PBE+D4 predicts that magnesite (MgCO3) (biaxially strained by -0.5% in the (0001) plane) has a hole effective mass (harmonic mean over directions) of 3.326 m0, a strain energy of 0.385 meV/atom and a half-trace of the in-plane stress tensor (compression negative) of -1.342 GPa.
As measured, unstrained InP (F-43m) has a hole mass of 0.56 m_e (300 K). rev-vdW-DF2 predicts that zinc-blende InP (-3% axial strain in the [001] direction) (remark: doubtful: the gap is so narrow that the bands may be inverted) has a hole effective mass (harmonic mean over directions) of 0.058 m0.
PBEsol predicts that Na7LiSe4 (P-43m) (remark: doubtful) has a hole effective mass (harmonic mean over directions) of 0.728 m0.
LAK gives LaYLu2O6 (R32) a hole effective mass (harmonic mean over directions) of 0.893 m0.
LDA+SOC gives CsGeI3 (R3m) a hole effective mass (harmonic mean over directions) of 0.170 m0.
PBEsol+D3 predicts that Zn2HgSSe2 (I-4m2) has a hole effective mass (harmonic mean over directions) of 0.167 m0.
Measurements on unstrained TiO2 (anatase, I41/amd) find a hole mass of 0.8 m_e (298 K). PBE predicts that anatase TiO2 (+2% equibiaxial strain in (001), other strain components zero) has a hole effective mass (harmonic mean over directions) of 1.489 m0, a strain energy of 11.99 meV/atom and a half-trace of the in-plane stress tensor (compression negative) of 8.355 GPa.
PBE+D3 predicts that periclase (MgO) (-1.6% axial strain in the [001] direction) has a hole effective mass (harmonic mean over directions) of 0.873 m0.
AM05 gives trigonal LiNbO3 a hole effective mass (harmonic mean over directions) of 1.853 m0.
PBEsol gives CsRbO2 (Pmmn) (3 + 3 superlattice) a hole effective mass (harmonic mean over directions) of 2.319 m0.
PBE predicts that ordered Hf0.5Zr0.5O2 (P21/m) (-1.5% equibiaxial strain in (010), other strain components zero) (remark: doubtful: the differences between the cells may be largely numerical noise or rounding) has a hole effective mass (harmonic mean over directions) of 1.206 m0.
GFN1-xTB (tight binding) predicts that ordered W0.5Mo0.5S0.5Se1.5 (Cm) (biaxially strained by -1.6% in the (100) plane) has a hole effective mass (harmonic mean over directions) of 1.462 m0.
PBE gives antifluorite Li2S (+2.4% equibiaxial strain in (111), other strain components zero) a hole effective mass (harmonic mean over directions) of 0.749 m0.
mBJ gives B2AsSb (R3m) a hole effective mass (harmonic mean over directions) of 0.245 m0.
TASK predicts that ordered Sc0.5Ga0.5N (R-3m) (at 4 GPa) has a hole effective mass (harmonic mean over directions) of 0.729 m0.
PBE gives Al6PAs5 (Pm) (biaxially strained by -3% in the (001) plane) a hole effective mass (harmonic mean over directions) of 0.272 m0.
PBE gives BeZnS2 (P-4m2) (-3.6% uniaxial strain along [001]) a hole effective mass (harmonic mean over directions) of 0.446 m0, a strain energy of 5.865 meV/atom and a uniaxial stress σ (positive in tension) of -2.855 GPa.
PBEsol predicts that ordered PbS0.5Se0.5 (P-4m2) (remark: doubtful: the gap is so narrow that the bands may be inverted) has a hole effective mass (harmonic mean over directions) of 0.557 m0.
PBEsol gives Al3P2Sb (I-4m2) (biaxially strained by -0.8% in the (001) plane) (remark: doubtful) a hole effective mass (harmonic mean over directions) of 0.368 m0.
PBEsol predicts that delafossite AgInO2 (biaxially strained by +3.6% in the (0001) plane) (remark: doubtful: the gap is so narrow that the bands may be inverted) has a hole effective mass (harmonic mean over directions) of 1.808 m0.
LDA predicts that zinc-blende AlAs (F-43m) (-1% axial strain in the [001] direction) has a hole effective mass (harmonic mean over directions) of 0.221 m0.
LDA predicts that ordered Sc0.75In0.25N (Cmmm) (-1% axial strain in the [001] direction) has a hole effective mass (harmonic mean over directions) of 0.364 m0.
PBEsol gives ordered In0.25Al0.75P (P-4m2) (using the InGa3P4 cell parameters) a hole effective mass (harmonic mean over directions) of 0.311 m0.
PBEsol predicts that Y2Sc2InN5 (R3m) (+1% biaxial strain in the (0001) plane) has a hole effective mass (harmonic mean over directions) of 0.608 m0, a strain energy of 3.187 meV/atom and a half-trace of the in-plane stress tensor (compression negative) of 4.010 GPa.
PBE+D3(BJ) gives TaMo2ReS8 (Pmm2) (+2% equibiaxial strain in (010), other strain components zero) a hole effective mass (harmonic mean over directions) of 0.663 m0, a strain energy of 11.37 meV/atom and a half-trace of the in-plane stress tensor (compression negative) of 5.225 GPa.
PBEsol predicts that tetragonal PbTiO3 has a hole effective mass (harmonic mean over directions) of 0.479 m0.
In the lab, unstrained SiC (3C, F-43m) shows a hole mass of 0.45 m_e. GFN1-xTB (tight binding) predicts that 3C-SiC (+4.5% equibiaxial strain in (110), other strain components zero) has a hole effective mass (harmonic mean over directions) of 0.750 m0, a strain energy of 66.26 meV/atom and a half-trace of the in-plane stress tensor (compression negative) of 19.02 GPa.
PBE predicts that NaCl-type BaS has a hole effective mass (harmonic mean over directions) of 0.535 m0.
LDA predicts that HgZn2S3 (P3m1) has a hole effective mass (harmonic mean over directions) of 0.260 m0.
As measured, CdAs2 (I4122) has a hole mass of 0.094 m_e (along c, cyclotron resonance). r2SCAN+D4 predicts that CdAs2 (I4122) has a hole effective mass (harmonic mean over directions) of 0.207 m0.
LDA gives MgCaO2 (R-3m) a hole effective mass (harmonic mean over directions) of 0.890 m0.
GLLB-SC gives ordered Sc0.5Al0.5N (P4/mmm) (-0.5% axial strain in the [110] direction) a hole effective mass (harmonic mean over directions) of 0.428 m0.